DFT results

trigonal cesium magnesium cadmium chloride (Cs3Mg2CdCl9) (space group #164) by r2SCAN+rVV10 shifted to the HSE06 gap → refractive index n (λ → ∞) 1.75, ε_∞ 3.05, RI at 589 nm 1.77, long-wavelength Δn 0.000, birefringence value (Δn) at λ = 589 nm 0.000, V_d 45
tetragonal intermetallic Nb7Cr (space group #139) by MACE-MPA-0 (machine-learned potential) → elastic stiffness coefficient c44 1.62 GPa, Poisson's ratio from the Hill-averaged bulk and shear moduli 0.452, polycrystalline P-wave velocity 4.932 km s⁻¹, speed of sound (shear waves, polycrystal) 1.459 km s⁻¹, Debye temperature from elastic wave velocities 191.3 K
hexagonal DyHCl2 (space group #194) by G0W0 with the Bethe-Salpeter equation (from r2SCAN) (remark: 4f levels left out) → calculated E_g^opt (G0W0+BSE) 5.96 eV, lowest G₀W₀-BSE excitation energy at Q = 0 5.96 eV, calculated exciton binding energy E_b accounted for in the optical band gap 0.64 eV
tetragonal neodymium platinum boride (NdPt3B) (space group #99) by HSE06 → ratio of electrical conductivity to relaxation time at 300 K without doping 350 ×10¹⁸ per Ω m s, ratio of electrical conductivity to relaxation time at 600 K without doping 350 ×10¹⁸ per Ω m s, ratio of electrical conductivity to relaxation time at 900 K without doping 350 ×10¹⁸ per Ω m s
tetragonal intermetallic Nb2WMo (space group #99) by SCAN → mean density of states in a window of roughly ±0.2 eV centred on E_F 0.564 states/eV per atom, avg. Fermi velocity v_F 7.701 10⁵ m/s
tetragonal LaGe2NbO8 (space group #119) by r²SCAN → atomic volume 12.7 A^3/atom
cubic Ba4SrSb3O12 (space group #229) by r²SCAN → O 2p electron count per atom (filled states) 5.1, O 2p-band center vs. E_F (occupied states) -5.08 eV
orthorhombic Cu2ZnSiSe4 (copper zinc silicon selenide) (space group #31), In(Si) defect, on 1 of 4 sublattice sites by HSE06 → energy of substitution 0.52 eV
rhombohedral WB2 (tungsten diboride) (space group #166) by optB86b-vdW → atomic volume 9.6 A^3/atom; vs experiment: WB2 (P6/mmm): volume 8.03 Å³/atom (diffraction)
BaAg2Zn (space group R3m) by r²SCAN → Ba 5p electron count per atom (filled states) 6.0, Ba 5p-band center vs. E_F (occupied states) -14.38 eV, Ag 4d electron count per atom (filled states) 9.9, Ag 4d-band center vs. E_F (occupied states) -5.05 eV, Zn 3d electron count per atom (filled states) 10, Zn 3d-band center vs. E_F (occupied states) -7.64 eV
tetragonal CsSrBrCl2 (space group #123) by r2SCAN+rVV10 → electron effective mass 0.40 mₑ
Ga4CO4 (space group I-4), +1.5% uniaxial strain along [110] by B1WC → calculated smallest valence-to-conduction band gap at the same k-point 3.333 eV
orthorhombic Au2HgSiS2Se2 (space group #42) by HSE06 → calculated bandgap energy 0.45 eV
tetragonal intermetallic FeNi9Ga2 (space group #123) by r²SCAN → B_0 205 GPa
cubic Ti7Co16Ge8Bi (space group #225) by r²SCAN → highest magnetic moment on any atom 1.26 μ_B, net magnetization 0.49 T, magnitude of the spin polarization at the Fermi level 99 %, energy change from FM to the most stable non-FM ordering 128 meV per magnetic atom
triclinic C10H16N4O2 (space group #2) by HSE06 → calculated smallest direct gap 5.35 eV, calculated E_g (with SOC) 5.33 eV
tetragonal intermetallic Pd3Zn (space group #139) by r²SCAN → imaginary part of the interband dielectric function at 3 eV 10, imaginary part of the interband dielectric function at 5 eV 5.0
rhombohedral Ba3SrMg2Te2O12 (space group #160) by r2SCAN + spin-orbit coupling → r2SCAN E_g w/ SOC 3.02 eV
tetragonal intermetallic La4MgIn3 (space group #139) by r²SCAN → EFG V_zz (La) 2.36 ×10²¹ V/m², EFG asymmetry parameter η at the La site 0.07, La quadrupolar coupling magnitude 11.7 MHz, La NQR frequency ν_NQR (highest line) 2.52 MHz, EFG V_zz (Mg) 0.19 ×10²¹ V/m², EFG asymmetry parameter η at the Mg site 0.00
tetragonal PbZrO3 (lead(II) zirconate) (space group #99) by r²SCAN → maximum electronic contribution to the Pockels coefficient 0.94 pm/V
orthorhombic intermetallic ZrAgAl (space group #38) by HSE12s → atomic volume 18.7 A^3/atom
tetragonal gallium tin telluride (Ga2SnTe) (space group #122), at a temperature of 300 K by r2SCAN+rVV10 → median mean free path (MFP) of heat-conducting phonons 150 nm, median group velocity v_g of the heat carriers 2.0 km s⁻¹, median relaxation time τ of the heat carriers 92 ps
orthorhombic CsYZnTe2Se (space group #63) by r2SCAN + spin-orbit coupling → hole-band spin splitting 0.00 meV, linear spin-splitting coefficient for holes 0.00 eV Å, spin splitting of the conduction band 0.00 meV, SOC-induced spin-splitting parameter α (conduction band) 0.00 eV Å
orthorhombic Sn2TeSe (space group #26) by r2SCAN+rVV10 → electron effective mass along c 0.087 mₑ, conduction-band effective mass along b 0.47 mₑ, effective electron mass in the a direction 0.58 mₑ